DFT results

formula & space group & system & functional & result & lab value \\
\hline
Zn₄P₆N₁₂S & I4̄3m & - & r2SCAN meta-GGA & S_vib(50 K) 12 J/(mol K); S_vib(100 K) 62 J/(mol K); S_vib(200 K) 186 J/(mol K); S_vib(298 K) 304 J/(mol K); S_vib(600 K) 596 J/(mol K); S_vib(1000 K) 858 J/(mol K) & - \\
Ti₂Co₅ZnB₂ & P4/mbm & - & r2SCAN meta-GGA & cohesive energy 5.12 eV per atom; N(EF) 0.30 per eV per atom; bare Sommerfeld coefficient 7.1 mJ/(mol K²); mass density 7.61 g/cm^3 & - \\
YbGa₂ & P6/mmm & - & r2SCAN meta-GGA & energy above hull (E_hull) 37 meV atom⁻¹; cohesive energy 3.20 eV per atom; N(EF) 0.67 per eV per atom; bare Sommerfeld coefficient 4.74 mJ/(mol K²); mass density 8.47 g/cm^3; formation energy with SOC -0.640 eV per atom & - \\
Nb₂Rh₂B₃ & P6₃/mmc & - & PET-MAD, harmonic, on a structure that the potential relaxed and DFT didn't & upper edge divided by lower edge of the lowest-frequency gap in the phonon spectrum computed with a machine-learning force field (1 without a gap) 1.77; zero-point energy from a machine-learned potential 66.2 meV atom⁻¹; vibrational contribution to the entropy at T = 298 K (ML potential) 147.0 J/(mol K) & - \\
PtNi & R3̄m & -0.5% isotropic strain within the (112̄0) plane & PBEsol+DMFT & electronic specific heat coefficient Cel/T 22.74 mJ/(mol K²) & unstrained Pt0.5Ni0.5 (alloy, disordered fcc, Fm-3m): Sommerfeld coefficient = 12.81 mJ/(mol K²) (polycrystal, disordered, low-temperature specific heat) \\
CrSi & P2₁3 & - & r2SCAN meta-GGA & heat capacity Cp at room temperature 44.0 J/(mol K); mass-specific heat capacity at room temperature 0.549 kJ/(kg K); Cel 0.6 J/(mol K) & heat capacity = 44.88 J/(mol K) (298.15 K) \\
Co₂GaGe & Fm3̄m & - & PBEsol+DMFT & electronic specific heat coefficient Cel/T 25.920 mJ/(mol K²) & - \\
LaPtCuGa₂ & P4/nmm & - & r2SCAN meta-GGA & energy above hull (E_hull) 56 meV atom⁻¹; cohesive energy 4.59 eV per atom; N(EF) 0.54 per eV per atom; bare Sommerfeld coefficient 6.35 mJ/(mol K²); mass density 9.57 g/cm^3; formation energy with SOC -0.746 eV per atom & - \\
NiRhTeO₆ & P4₂nm & - & r²SCAN+U & S_vib(50 K) 4.5 J/(mol K); S_vib(100 K) 26.1 J/(mol K); S_vib(200 K) 87.3 J/(mol K); S_vib(298 K) 144.9 J/(mol K); S_vib(600 K) 276.3 J/(mol K); S_vib(1000 K) 385.2 J/(mol K) & - \\
Ac4SiS3 & I4/mmm & - & r²SCAN+rVV10 & energy above hull (E_hull) 0.0 meV atom⁻¹; cohesive energy 5.66 eV per atom; N(EF) 0.37 per eV per atom; bare Sommerfeld coefficient 6.88 mJ/(mol K²); mass density 7.21 g/cm^3; formation energy with SOC -1.975 eV per atom & - \\
SrMoO₃ & Imma & +4.5% shear deformation between [100] and [001] & PBEsol+DMFT & electronic specific heat coefficient Cel/T 7.370 mJ/(mol K²) & SrMoO3 (Imma): Sommerfeld coefficient = 7.9 mJ/(mol K²) (roughly, from the heat capacity, on single crystals) \\
SnBi & C2/m & - & r²SCAN+rVV10 & energy above hull (E_hull) 90 meV atom⁻¹; cohesive energy 2.92 eV per atom; N(EF) 0.47 per eV per atom; bare Sommerfeld coefficient 2.24 mJ/(mol K²); mass density 8.95 g/cm^3; formation energy with SOC 0.100 eV per atom & - \\
MgCrSe₂ & P4/mmm & - & r2SCAN meta-GGA & S_vib(50 K) 12.8 J/(mol K); S_vib(100 K) 46.0 J/(mol K); S_vib(200 K) 101.2 J/(mol K); S_vib(298 K) 138.0 J/(mol K); S_vib(600 K) 205.6 J/(mol K); S_vib(1000 K) 256.0 J/(mol K) & - \\
HfRhIrPt & Pmmm & - & r2SCAN meta-GGA & energy above hull (E_hull) 10 meV atom⁻¹; cohesive energy 7.10 eV per atom; N(EF) 0.47 per eV per atom; bare Sommerfeld coefficient 4.44 mJ/(mol K²); mass density 18.02 g/cm^3; formation energy with SOC -0.946 eV per atom & - \\
wurtzite-stannite Cu2ZnGeS4 & Pmn21 & - & r2SCAN meta-GGA & Cv (T = 50 K) 49.6 J/(mol K); Cv (T = 100 K) 104.0 J/(mol K); Cv (T = 200 K) 160.0 J/(mol K); Cv (T = 298 K) 180.0 J/(mol K); Cv (T = 600 K) 194.4 J/(mol K); Cv (T = 1000 K) 197.6 J/(mol K) & - \\
TiPd₂ & I4/mmm & -3% [001] uniaxial strain & PBEsol+DMFT & electronic specific heat coefficient Cel/T 5.424 mJ/(mol K²) & - \\
BiInS₂ & P2 & - & r²SCAN+rVV10 & energy above hull (E_hull) 49 meV atom⁻¹; cohesive energy 3.37 eV per atom; N(EF) 0.13 per eV per atom; bare Sommerfeld coefficient 1.20 mJ/(mol K²); mass density 6.44 g/cm^3; formation energy with SOC -0.523 eV per atom & - \\
Sr₇Zr(BO₃)₆ & R3̄ & - & r2SCAN meta-GGA & S_vib(50 K) 58 J/(mol K); S_vib(100 K) 195 J/(mol K); S_vib(200 K) 451 J/(mol K); S_vib(298 K) 650 J/(mol K); S_vib(600 K) 1088 J/(mol K); S_vib(1000 K) 1459 J/(mol K) & - \\
La₂Pd₂Au & P4/mbm & - & r2SCAN meta-GGA & energy above hull (E_hull) 15 meV atom⁻¹; cohesive energy 4.77 eV per atom; N(EF) 0.76 per eV per atom; bare Sommerfeld coefficient 8.95 mJ/(mol K²); mass density 9.63 g/cm^3; formation energy with SOC -0.873 eV per atom & - \\
Ba₂Ag₅Zn₄ & C2/m & - & r2SCAN meta-GGA & energy above hull (E_hull) 79 meV atom⁻¹; cohesive energy 2.37 eV per atom; N(EF) 0.39 per eV per atom; bare Sommerfeld coefficient 10.2 mJ/(mol K²); mass density 6.92 g/cm^3 & - \\
Ti₄IrRh₃Sb₄ & P4̄3m & - & PET-OMAD-S (machine-learned potential) & directionally averaged linear coefficient of thermal expansion (CTE) at room temperature 7.386 10⁻⁶/K; average Grüneisen parameter at room temperature 1.498; heat capacity Cp at room temperature 282.7 J/(mol K); entropy at 298.15 K 379.7 J/(mol K) & - \\
Ti₄NbMn₅ & P4/mmm & - & r2SCAN meta-GGA & cohesive energy 4.23 eV per atom; N(EF) 0.75 per eV per atom; bare Sommerfeld coefficient 17.6 mJ/(mol K²); mass density 6.66 g/cm^3 & - \\
CoNiGa₂ & P4/mmm & - & r2SCAN meta-GGA & energy above hull (E_hull) 26 meV atom⁻¹; cohesive energy 4.05 eV per atom; N(EF) 0.27 per eV per atom; bare Sommerfeld coefficient 2.56 mJ/(mol K²); mass density 8.98 g/cm^3 & - \\
Ba₃Pd₄P₄ & Pmmm & - & r2SCAN meta-GGA & energy above hull (E_hull) 28 meV atom⁻¹; cohesive energy 4.26 eV per atom; N(EF) 0.29 per eV per atom; bare Sommerfeld coefficient 7.6 mJ/(mol K²); mass density 6.70 g/cm^3 & - \\